First-principles data

| Crystal | Space group | Case | expt. | Method | Result |
|---|---|---|---|---|---|
| LiH3SeO5 | Cc | - | - | a learned potential, harmonic, on a structure that the potential relaxed and DFT didn't | ratio of the lowest phonon gap's upper edge to its lower (1 if there is no gap) by a learned potential 1.06; zero-point energy by a learned potential 149.4 meV per atom; vibrational entropy at 298 K by a learned potential 152 J/(mol K) |
| pyrite-type osmium diselenide (OsSe2) | - | - | - | PBEsol | lowest optical phonon at the zone centre (negative if imaginary) 120.8 cm⁻¹; mean linear thermal expansion coefficient at 300 K 6.212 10⁻⁶/K; mean Grüneisen parameter at 300 K 1.550; heat capacity at constant pressure at 300 K 69.72 J/(mol K); entropy at 298.15 K 84.51 J/(mol K) |
| AuCu3-type ScIn3 | Pm-3m | - | - | PET-OMAD-S (machine-learned potential) | lowest optical phonon at the zone centre (negative if imaginary) 89.96 cm⁻¹; mean linear thermal expansion coefficient at 300 K 14.90 10⁻⁶/K; mean Grüneisen parameter at 300 K 1.536; heat capacity at constant pressure at 300 K 99.00 J/(mol K); entropy at 298.15 K 167.44 J/(mol K) |
| alpha-tantalum hemicarbide (Ta2C) | - | - | standard entropy = 83.7 J/(mol K) (hexagonal, 298 K) | PBEsol | entropy at 298.15 K 71.91 J/(mol K) |
| Sn4As3 | R-3m | - | Sommerfeld coefficient = 6.657 mJ/(mol K²) (in a structure assigned to a non-centrosymmetric group, from 0.37 to 2 K, by heat capacity, on a single crystal) | r2SCAN with the coupling to phonons | Sommerfeld coefficient γ in r2SCAN 7.25 mJ/(mol K²) |
| antifluorite potassium oxide (K2O) | - | - | heat capacity = 77.4 J/(mol K) (298.15 K), standard entropy = 94.14 J/(mol K) (298 K) | PBE | lowest optical phonon at the zone centre (negative if imaginary) 151.2 cm⁻¹; mean linear thermal expansion coefficient at 300 K 35.12 10⁻⁶/K; mean Grüneisen parameter at 300 K 1.692; heat capacity at constant pressure at 300 K 74.79 J/(mol K); entropy at 298.15 K 106.62 J/(mol K) |
| La₅S₈I₁₅ | Cm, no. 8 | - | - | a learned potential, harmonic, on a structure that the potential relaxed and DFT didn't | ratio of the lowest phonon gap's upper edge to its lower (1 if there is no gap) by a learned potential 1.14; zero-point energy by a learned potential 24.5 meV per atom; vibrational entropy at 298 K by a learned potential 1243 J/(mol K) |
| D022 tantalum trialuminide (TaAl3) | I4/mmm, no. 139 | - | linear thermal expansion coefficient = 11.7 10⁻⁶/K | PBEsol | mean linear thermal expansion coefficient at 300 K 8.786 10⁻⁶/K; mean Grüneisen parameter at 300 K 1.564; heat capacity at constant pressure at 300 K 89.28 J/(mol K); entropy at 298.15 K 96.12 J/(mol K) |
| rock-salt LaSb | Fm-3m | - | - | PBEsol | mean linear thermal expansion coefficient at 300 K 10.53 10⁻⁶/K; mean Grüneisen parameter at 300 K 1.501; heat capacity at constant pressure at 300 K 49.68 J/(mol K); entropy at 298.15 K 86.16 J/(mol K) |
| ScCuAs₂ | P4/nmm, no. 129 | - | - | PBEsol | lowest optical phonon at the zone centre (negative if imaginary) 85.72 cm⁻¹; mean linear thermal expansion coefficient at 300 K 14.02 10⁻⁶/K; mean Grüneisen parameter at 300 K 1.830; heat capacity at constant pressure at 300 K 97.24 J/(mol K); entropy at 298.15 K 132.64 J/(mol K) |
| Ca₄HF₈ | R-3m, no. 166 | - | - | r2SCAN, harmonic, at constant volume | harmonic heat capacity at 298 K by r2SCAN 274 J/(mol K) |
| Hf₃NbB₈ | P6/mmm, no. 191 | - | - | PET-OMAD-S (machine-learned potential) | mean linear thermal expansion coefficient at 300 K 6.797 10⁻⁶/K; mean Grüneisen parameter at 300 K 1.612; heat capacity at constant pressure at 300 K 201.6 J/(mol K); entropy at 298.15 K 175.7 J/(mol K) |
| PrAgSn | P6₃mc, no. 186 | - | - | r2SCAN, quasi-harmonic to first order, at constant pressure, with the electrons' part, if any | heat capacity at constant pressure at 300 K by r2SCAN 75.3 J/(mol K) |
| SrRh₂Ge₂ | I4/mmm, no. 139 | element: Ge | - | PBEsol, harmonic | ratio of the lowest phonon gap's upper edge to its lower (1 if there is no gap) by PBEsol 1.26; zero-point energy by PBEsol 31.0 meV per atom; vibrational entropy at 298 K by PBEsol 166.0 J/(mol K); harmonic heat capacity at 298 K by PBEsol 117.5 J/(mol K); mean frequency of Ge's vibrations by PBEsol 188 cm⁻¹; root-mean-square displacement of Ge along one axis at 298 K by PBEsol 0.075 Å |
| Zr₅Si₃N | P6₃/mcm, no. 193 | - | - | a learned potential, quasi-harmonic to first order, at constant pressure, on a structure that the potential relaxed and DFT didn't | heat capacity at constant pressure at 300 K by a learned potential 198.0 J/(mol K) |
| ordered Hf₀.₇₅Zr₀.₂₅N | Pm-3m, no. 221 | - | - | PET-OMAD-S (machine-learned potential) | mean linear thermal expansion coefficient at 300 K 5.855 10⁻⁶/K; mean Grüneisen parameter at 300 K 1.631; heat capacity at constant pressure at 300 K 39.48 J/(mol K); entropy at 298.15 K 43.04 J/(mol K) |
| rock salt lithium iodide (LiI) | - | - | linear thermal expansion coefficient = 59 10⁻⁶/K, Grüneisen parameter = 2.19 (NaCl structure, from thermal data), heat capacity = 51.04 J/(mol K) (298 K), standard entropy = 85.77 J/(mol K) (298.15 K) | PET-OMAD-S (machine-learned potential) | mean linear thermal expansion coefficient at 300 K 36.71 10⁻⁶/K; mean Grüneisen parameter at 300 K 1.553; heat capacity at constant pressure at 300 K 50.24 J/(mol K); entropy at 298.15 K 83.60 J/(mol K) |
| Ba₂PI | R-3m, no. 166 | - | - | r2SCAN+rVV10, harmonic | vibrational entropy at 298 K by r2SCAN 184.8 J/(mol K); lowest phonon among the waves that double the cell (negative if imaginary) by r2SCAN 34 cm⁻¹; highest phonon at Γ without the LO shift by r2SCAN 211 cm⁻¹; mean phonon frequency by r2SCAN 104 cm⁻¹; zero-point energy by r2SCAN 19.4 meV per atom; ratio of the lowest phonon gap's upper edge to its lower (1 if there is no gap) by r2SCAN 1.25 |
| YPd2Ga | Pnma | - | - | a learned potential, quasi-harmonic to first order, at constant pressure, on a structure that the potential relaxed and DFT didn't | heat capacity at constant pressure at 300 K by a learned potential 98.0 J/(mol K) |
| LiBeBO3 | Cc | - | - | r2SCAN, harmonic, at constant volume | harmonic heat capacity at 298 K by r2SCAN 78.6 J/(mol K) |
| ordered AlAs₀.₅P₀.₅ | P3m1, no. 156 | - | - | PET-OMAD-S (machine-learned potential) | entropy at 298.15 K 50.28 J/(mol K) |
| B1 rubidium iodide (RbI) | - | - | linear thermal expansion coefficient = 41.5 10⁻⁶/K (300 K), Grüneisen parameter = 1.51 (300 K), heat capacity = 53.18 J/(mol K) (298 K), standard entropy = 118 J/(mol K) (cubic, 298 K) | PBEsol | mean linear thermal expansion coefficient at 300 K 41.50 10⁻⁶/K; mean Grüneisen parameter at 300 K 1.625; heat capacity at constant pressure at 300 K 52.56 J/(mol K); entropy at 298.15 K 118.22 J/(mol K) |
| ZrV2H3 | R-3m | element: H | - | r2SCAN, harmonic | ratio of the lowest phonon gap's upper edge to its lower (1 if there is no gap) by r2SCAN 3.49; zero-point energy by r2SCAN 143.9 meV per atom; vibrational entropy at 298 K by r2SCAN 90.0 J/(mol K); mean frequency of H's vibrations by r2SCAN 1346 cm⁻¹; mean force constant of H by r2SCAN 110 N/m; root-mean-square displacement of H along one axis at 0 K by r2SCAN 0.1163 Å |
| SrZn₅ | P6/mmm, no. 191 | - | - | PBEsol | entropy at 298.15 K 240.42 J/(mol K) |
| ordered Sr₀.₂₅Ca₀.₇₅F₂ | Pm-3m, no. 221 | - | - | PET-OMAD-S (machine-learned potential) | mean linear thermal expansion coefficient at 300 K 19.73 10⁻⁶/K; mean Grüneisen parameter at 300 K 1.844; heat capacity at constant pressure at 300 K 68.67 J/(mol K); entropy at 298.15 K 73.05 J/(mol K) |
| B1 calcium oxide (CaO) | - | - | linear thermal expansion coefficient = 13.8 10⁻⁶/K (273 to 1973 K), Grüneisen parameter = 1.35 (300 K), heat capacity = 42.8 J/(mol K), standard entropy = 38.1 J/(mol K) (lime, 298.15 K) | PET-OMAD-S (machine-learned potential) | mean linear thermal expansion coefficient at 300 K 12.01 10⁻⁶/K; mean Grüneisen parameter at 300 K 1.525; heat capacity at constant pressure at 300 K 43.10 J/(mol K); entropy at 298.15 K 41.24 J/(mol K) |
| KZnP | P6₃/mmc, no. 194 | - | - | PBEsol | lowest optical phonon at the zone centre (negative if imaginary) 57.58 cm⁻¹; mean linear thermal expansion coefficient at 300 K 18.70 10⁻⁶/K; thermal expansion coefficient across the c axis at 300 K 7.451 10⁻⁶/K; thermal expansion coefficient along the c axis at 300 K 41.21 10⁻⁶/K; mean Grüneisen parameter at 300 K 1.250; heat capacity at constant pressure at 300 K 71.34 J/(mol K) |
| Pd₆SiSb₂ | P-62m, no. 189 | - | - | a learned potential, harmonic, on a structure that the potential relaxed and DFT didn't | ratio of the lowest phonon gap's upper edge to its lower (1 if there is no gap) by a learned potential 1.25; zero-point energy by a learned potential 27.7 meV per atom; vibrational entropy at 298 K by a learned potential 333.0 J/(mol K) |
| ordered Na₁.₅Li₀.₅BeF₄ | P2₁/c, no. 14 | element: Li | - | a learned potential, harmonic, at constant volume, on a structure that the potential relaxed and DFT didn't | harmonic heat capacity at 298 K by a learned potential 135.8 J/(mol K) |
| MnNiP | P4/nmm | element: Ni | - | PBEsol, harmonic | ratio of the lowest phonon gap's upper edge to its lower (1 if there is no gap) by PBEsol 1.19; zero-point energy by PBEsol 47.1 meV per atom; vibrational entropy at 298 K by PBEsol 71.1 J/(mol K); harmonic heat capacity at 298 K by PBEsol 65.4 J/(mol K); mean frequency of Ni's vibrations by PBEsol 228 cm⁻¹; root-mean-square displacement of Ni along one axis at 298 K by PBEsol 0.066 Å |
| HfO2 | Pca21 | - | HfO2 (phase not stated): heat capacity = 59.9 J/(mol K) (296.34 K) | r2SCAN, quasi-harmonic to first order, at constant pressure | heat capacity at constant pressure at 300 K by r2SCAN 57.6 J/(mol K) |
| Li₂Hg₂In | P4/mbm, no. 127 | - | - | a learned potential, harmonic, on a structure that the potential relaxed and DFT didn't | ratio of the lowest phonon gap's upper edge to its lower (1 if there is no gap) by a learned potential 1.87; zero-point energy by a learned potential 28.1 meV per atom; vibrational entropy at 298 K by a learned potential 211.5 J/(mol K) |